Simulation summary

Ba$_{2}$PdPaO$_{6}$ [P4/mmm] was studied in DFT (r2SCAN), where its calculated E$_{g}$ equals 0.00 eV.

Within DFT (PBEsol), TaIr$_{2}$Cu [P4/mmm] (in the unit cell of TaCo$_{2}$Cu) is found to have a calculated E$_{g}$ of 0.00 eV.

LiSGaF (LiSrGaF6) [P-31c] was studied in DFT (r2SCAN), where its calculated E$_{g}$ equals 7.50 eV.

Within hybrid DFT (HSE06), BaCo$_{3}$(CO$_{3}$)$_{4}$ [R3] is found to have a calculated E$_{g}$ of 4.62 eV.

tetragonal TlInSe$_{2}$ [I4/mcm] was studied in HSE06@PBE, where its calculated E$_{g}$ equals 1.13 eV. When it is measured, the band gap is 1.22 eV (single crystal, 300 K, indirect).

Rb$_{2}$RhF$_{5}$ [P4/mmm] was studied in hybrid DFT (HSE06), where its calculated E$_{g}$ equals 2.67 eV.

In$_{8}$Al$_{2}$P$_{8}$BiSb [Pm] was studied in hybrid DFT (HSE06), where its calculated E$_{g}$ equals 0.57 eV.

Within hybrid DFT (HSE06), BeZnSe$_{2}$ [P3m1] (uniaxial strain ε = -1.5% along [0001]) is found to have a calculated E$_{g}$ of 3.51 eV.

Within hybrid DFT (HSE06), Na$_{4}$NiU$_{3}$N$_{8}$ [C2/m] is found to have a calculated E$_{g}$ of 2.23 eV.

ZrOSCl$_{6}$ [P2$_{1}$/c] was studied in hybrid DFT (HSE06), where its calculated E$_{g}$ equals 4.45 eV.

Gd2W2MoO12 [P212121] was studied in hybrid DFT (HSE06), where its calculated E$_{g}$ equals 5.86 eV.

Within hybrid DFT (HSE06), MnCoB$_{2}$ [Pmc2$_{1}$] (external pressure of 6 GPa) (remark: doubtful: the cell isn't fully relaxed) is found to have a calculated E$_{g}$ of 0.00 eV.

Li3Pu2TiS6 [C2/m] was studied in hybrid DFT (HSE06), where its calculated E$_{g}$ equals 1.37 eV.

Sr$_{2}$YGeSe$_{5}$ [Cmc2$_{1}$] was studied in hybrid DFT (HSE06), where its calculated E$_{g}$ equals 0.00 eV.

Ag2CuIn9 [C2/m] was studied in HISS+SOC, where its calculated E$_{g}$ equals 0.00 eV.

NiCr$_{2}$S$_{4}$ [C2/m] was studied in hybrid DFT (HSE06), where its calculated E$_{g}$ equals 1.58 eV.

KLiNpSe$_{3}$ [P2$_{1}$/m] was studied in hybrid DFT (HSE06), where its calculated E$_{g}$ equals 2.17 eV.

B20 RuSi was studied in DFT (r2SCAN), where its calculated E$_{g}$ equals 0.27 eV. As measured, it has a band gap of 0.31 eV (activated resistivity).

Fe$_{6}$Ir$_{7}$Ga [R-3] was studied in DFT (r2SCAN), where its calculated E$_{g}$ equals 0.00 eV.

Nb$_{2}$FeP [P2$_{1}$/m] was studied in DFT (r2SCAN), where its calculated E$_{g}$ equals 0.00 eV.

SrPb$_{5}$Te$_{6}$ [C2/m] was studied in HISS+SOC, where its calculated E$_{g}$ equals 0.73 eV.

RbTaF6 [Fm-3m] (+2% uniaxial strain along [001]) was studied in DFT (r2SCAN), where its calculated E$_{g}$ equals 7.26 eV.

Within hybrid DFT (HSE06), Sr$_{5}$Si$_{2}$P$_{6}$ [Pbam] is found to have a calculated E$_{g}$ of 0.86 eV.

Within HSEsol, SbAs$_{3}$Te$_{6}$ [Cm] is found to have a calculated E$_{g}$ of 0.64 eV.

ordered Ba$_{0.8}$Sr$_{0.2}$Te [R-3m] was studied in r²SCAN+rVV10, where its calculated E$_{g}$ equals 1.90 eV.

Within DFT (PBEsol), MgScTiCSn [Pmmm] is found to have a calculated E$_{g}$ of 0.00 eV.

Ru$_{2}$Ga$_{3}$ [I4/mmm] (in the unit cell of Ru$_{2}$Al$_{3}$) was studied in DFT-LDA, where its calculated E$_{g}$ equals 0.00 eV.

ordered MgScMo$_{0.5}$W$_{0.5}$O$_{4}$ [C2/m] was studied in DFT (r2SCAN) (remark: not the ground state; doubtful: the cells may be in different spin or electronic states, so their differences needn't come from the stated change), where its calculated E$_{g}$ equals 0.82 eV.

SrYAuTe$_{3}$ [P2$_{1}$/m] was studied in r²SCAN+rVV10, where its calculated E$_{g}$ equals 0.56 eV.

Within r²SCAN+rVV10, InPaBr6 [C2/m] is found to have a calculated E$_{g}$ of 1.44 eV.

Within DD-r²SCANH, Fr$_{3}$ScF$_{6}$ [I4/m] is found to have a calculated E$_{g}$ of 10.45 eV.

Within DFT (r2SCAN), MgZrPd$_{6}$ [P4/mmm] is found to have a calculated E$_{g}$ of 0.00 eV.